compound & space group & case & theory & remark & result & experiment \\
\hline
MgB & R-3m & - & PBEsol & - & volume per atom 12.5 Å^3/atom & - \\
InGeSe3 & P-31m & - & r2SCAN+rVV10 & - & vibrational contribution to the free energy at 50 K 27 meV/atom; vibrational contribution to the free energy at 100 K 21 meV/atom; vibrational contribution to the free energy at 200 K -2 meV/atom; vibrational contribution to the free energy at 298 K -36 meV/atom; vibrational contribution to the free energy at 600 K -183 meV/atom; vibrational contribution to the free energy at 1000 K -439 meV/atom & - \\
PtPdV6Si3Ge & Pm & - & r2SCAN & - & density 7.794 g cm⁻³; mean nearest-neighbour (NN) spacing 2.473 Å; a-axis length 5.260 Å; cell length b 4.053 Å; c-axis lattice parameter 7.667 Å; conventional unit cell angle β 95.19 degrees & - \\
monoclinic FePO4 & - & - & r2SCAN+U & - & second-order elastic constant C46 -11.5 GPa & - \\
CaHfN2 & R-3m & at 600 K & r2SCAN & - & force from third-order IFCs as % of that from second-order IFCs at classical thermal displacements 17; 100 × τ_4ph⁻¹/τ_total⁻¹ for heat-carrying modes 14; 100 × κC/(κP + κC) 5 & - \\
ordered MgTe0.75Se0.25 & P-43m & - & r2SCAN & - & density 3.663 g cm⁻³; mean nearest-neighbour (NN) spacing 2.679 Å; a-axis length 6.328 Å; avg. distance from Te to its 4 NNs 2.784 Å; avg. distance from Se to its 4 NNs 2.617 Å & - \\
half-Heusler TaPtGa & - & - & PBEsol & doubtful & static εr 25.8 & - \\
Ti4ZnGa5 & P4/m & spin-orbit: if heavy & linear response in r2SCAN & - & λe-ph 0.26 & - \\
ScInTe3 & Cmc21 & F(Te), site 4a at 0 0.4 0.69, in the growth that favours it most & r2SCAN+rVV10 with HSE06 band edges & - & ΔEf(q = +1) with the Fermi energy at the VBM 1.21 eV; ΔEf(q = 0) with the Fermi energy at the VBM 1.41 eV; ΔEf(q = -1) with the Fermi energy at the VBM 1.88 eV & - \\
ScMo2Al & P4mm & - & r2SCAN & - & ratio of absorption cross-section to particle volume for a small sphere suspended in water at wavelengths of 400 to 700 nm 9.6 μm²/μm³; ratio of absorption cross-section to particle volume for a small sphere suspended in water at wavelengths of 700 to 1350 nm 3.0 μm²/μm³ & - \\
Zr3CTe & Cmcm & - & r2SCAN & - & imaginary dielectric function ε2 (interband only) at 0.5 eV 62; imaginary dielectric function ε2 (interband only) at 0.75 eV 54; imaginary dielectric function ε2 (interband only) at 1 eV 44; imaginary dielectric function ε2 (interband only) at 1.25 eV 32; imaginary dielectric function ε2 (interband only) at 1.5 eV 23; imaginary dielectric function ε2 (interband only) at 2 eV 17 & - \\
CuTa2O6 & C2/m & - & r2SCAN & - & cohesion energy calculated with SO coupling 6.48 eV per atom & - \\
MgHgZn2Se4 & I-42m & - & r2SCAN + SOC & - & σ/τ (undoped, 900 K) 0.00098 ×10¹⁸ per Ω m s & - \\
KNaGdTaO5 & P4/nmm & - & r2SCAN & - & root mean square atomic displacement (K, ∥ c, 298 K) 0.219 Å; square root of the mean-square displacement (MSD) of K along an axis normal to c at 298 K 0.122 Å; root mean square atomic displacement (Na, ∥ c, 298 K) 0.093 Å; square root of the mean-square displacement (MSD) of Na along an axis normal to c at 298 K 0.092 Å; root mean square atomic displacement (Gd, ∥ c, 298 K) 0.088 Å; square root of the mean-square displacement (MSD) of Gd along an axis normal to c at 298 K 0.071 Å & - \\
Ba4InNbO8 & Cmmm & n-type carriers & HSE06 + SOC & - & (S²σ/τ)_max at room temperature 6.8 ×10¹⁰ W/(m K² s); (S²σ/τ)_max at T = 600 K 18 ×10¹⁰ W/(m K² s); (S²σ/τ)_max at T = 900 K 25 ×10¹⁰ W/(m K² s) & - \\
Ta2NbRu & P4/mmm & - & r2SCAN & metallic, and in good metals electrons carry most of the heat & B/G 2.40; longitudinal acoustic velocity 5.12 km/s; shear-wave speed cs 2.65 km/s; average sound velocity 2.97 km/s; Debye temperature θD 345 K; theoretical minimum κL 0.88 W m-1 K-1 & - \\
BaGa2I8 & C2/m & - & r2SCAN+rVV10 & - & hull distance 38 meV/atom; cohesive energy Ec 2.75 eV per atom; density 4.48 g cm⁻³; E_form (SOC) -0.926 eV per atom & - \\
cubic ScAuSn(100) on top of hexagonal CdS(10-10) & - & - & r2SCAN+rVV10 & - & ideal work of separation (W_sep) 0.967 J m-2; shortest film–substrate distance 2.51 Å; interfacial dipole shift -0.822 eV & - \\
Li2MnI5 & Cm & - & r2SCAN+U+rVV10 shifted to the HSE06 gap & - & long-wavelength index of refraction 2.78; electronic part of the relative permittivity (εel) 7.74; real part of the complex refractive index at 589 nm 1.56; Δn(λ → ∞) 1.256; birefringence Δn at 589 nm 0.524; energy at which direct absorption first reaches 1 per micrometre 0.78 eV & - \\
rock-salt PbSe & Fm-3m & Ni(i) & r2SCAN+rVV10, against HSE06's band edges & - & depth of the donor charge transition level from the CBM 0.33 eV; depth of the defect's deepest level from the nearer band edge 0.33 eV & - \\
Ba2P2S6 & P21/c & - & HSE06 & - & calculated energy gap 4.26 eV & band gap = 4.3 eV (powder, 295 K, UV-vis diffuse reflectance) \\
RbNa2H3 & Immm & - & r2SCAN & - & effective mass of holes in the b direction 0.93 mₑ; mh* along a 3.0 mₑ; hole effective mass along the c axis 8.9 mₑ & - \\
M'-LuTaO4 & P2/c & Mg(Lu), in the growth that favours it most & r2SCAN with HSE06 band edges & further charges may be stable & energy of defect formation with the Fermi level at the gap centre 0.28 eV & - \\
YLi2Sn2 & P4/nmm & - & HSE06 & doubtful & DOS near EF (about ±0.2 eV) 0.325 states/eV per atom & - \\